Calculated properties

When a (001) film of ScVSb (about 13 Å thick (on the ordered crystal's own axes), with Y for the outermost Sc) is calculated with PBEsol+DMFT, the Sommerfeld constant is 10.149 mJ/(mol K²).
We ran PBEsol+DMFT on hexagonal vanadium nickel germanide VNi6Ge6 [P6/mmm] and found that its Sommerfeld constant is 52.83 mJ/(mol K²).
We ran r2SCAN+rVV10 on rhombohedral rubidium holmium sulfide RbHoS2 [R-3m] and found that its phonon entropy S_ph(50 K) is 18.4 J/(mol K), its phonon entropy S_ph(100 K) is 52.0 J/(mol K), its phonon entropy S_ph(200 K) is 106.0 J/(mol K), its phonon entropy S_ph(298 K) is 142.4 J/(mol K), its phonon entropy S_ph(600 K) is 209.6 J/(mol K) and its phonon entropy S_ph(1000 K) is 260.4 J/(mol K).
We ran r2SCAN, harmonic on tetragonal MgNSbTh [P4/nmm] and found that its r2SCAN ratio of the top to the bottom of the first phonon gap (1 if gapless) is 1, its r2SCAN ZPE is 41.0 meV per atom and its r2SCAN phonon entropy S_ph(298 K) is 123.6 J/(mol K).
We ran DFT (r2SCAN) on NdAgPb [P63mc] (remark: 4f levels left out) and found that its energy above hull (E_hull) is 0.0 meV per atom, its DOS(E_F) is 0.13 per eV per atom, its γ_bare is 0.93 mJ/(mol K²), its density ρ is 9.67 g cm⁻³ and its DFT+SOC formation energy is -0.579 eV per atom.
When monoclinic iron cobalt palladium silicide FeCoPd4Si10 [C2/m] is calculated with PBEsol+DMFT, the Sommerfeld constant is 23.60 mJ/(mol K²).
When orthorhombic cesium cerium copper sulfide CsCeCuS3 [Cmcm] is calculated with r2SCAN+rVV10, the constant-volume heat capacity (Cv, 50 K) is 49.8 J/(mol K), the constant-volume heat capacity (Cv, 100 K) is 94.2 J/(mol K), the constant-volume heat capacity (Cv, 200 K) is 130.2 J/(mol K), the constant-volume heat capacity (Cv, 298 K) is 140.4 J/(mol K), the constant-volume heat capacity (Cv, 600 K) is 147.0 J/(mol K) and the constant-volume heat capacity (Cv, 1000 K) is 148.8 J/(mol K).
We ran PBEsol+DMFT on Ti6CuTe2 [P-62m] and found that its Sommerfeld constant is 15.048 mJ/(mol K²).
When RuRhCoAl [P3m1] is calculated with PBEsol+DMFT, the Sommerfeld constant is 38.764 mJ/(mol K²).
When L10 FeGaNi2 [I4/mmm] is calculated with DFT (r2SCAN), the energy above hull (E_hull) is 24 meV per atom, the cohesion energy is 4.44 eV per atom, the DOS(E_F) is 1.09 per eV per atom, the γ_bare is 10.24 mJ/(mol K²) and the density ρ is 8.65 g cm⁻³.
We ran DFT (r2SCAN) on Y4Ru3Ag [P4/mmm] and found that its energy above hull (E_hull) is 9 meV per atom, its cohesion energy is 5.13 eV per atom, its DOS(E_F) is 0.47 per eV per atom, its γ_bare is 8.88 mJ/(mol K²) and its density ρ is 7.71 g cm⁻³.
When orthorhombic strontium nickel germanide Sr2Ni9Ge [Cmmm] is calculated with DFT (r2SCAN), the energy above hull (E_hull) is 78 meV per atom, the cohesion energy is 4.20 eV per atom, the DOS(E_F) is 0.73 per eV per atom, the γ_bare is 20.6 mJ/(mol K²) and the density ρ is 7.48 g cm⁻³.
When NbW [Fd-3m] is calculated with PBEsol+DMFT, the Sommerfeld constant is 2.986 mJ/(mol K²).
We ran r2SCAN+rVV10 on tetragonal magnesium indium tin arsenide MgIn2SnAs4 [I-42m] and found that its phonon entropy S_ph(50 K) is 44.0 J/(mol K), its phonon entropy S_ph(100 K) is 111.2 J/(mol K), its phonon entropy S_ph(200 K) is 218.4 J/(mol K), its phonon entropy S_ph(298 K) is 291.2 J/(mol K), its phonon entropy S_ph(600 K) is 425.6 J/(mol K) and its phonon entropy S_ph(1000 K) is 526.4 J/(mol K).
When C40 titanium disilicide (TiSi2) [P6222] is calculated with PBEsol+DMFT, the Sommerfeld constant is 3.243 mJ/(mol K²). In experiments on TiSi2 (Fddd), the Sommerfeld coefficient is 3.36 mJ/(mol K²) (from 1.6 to 22 K, from the heat capacity, on a single crystal).
When tetragonal MgAg4Zn4 intermetallic [I4/mmm] is calculated with DFT (r2SCAN), the energy above hull (E_hull) is 32 meV per atom, the cohesion energy is 2.18 eV per atom, the DOS(E_F) is 0.25 per eV per atom, the γ_bare is 5.22 mJ/(mol K²) and the density ρ is 8.30 g cm⁻³.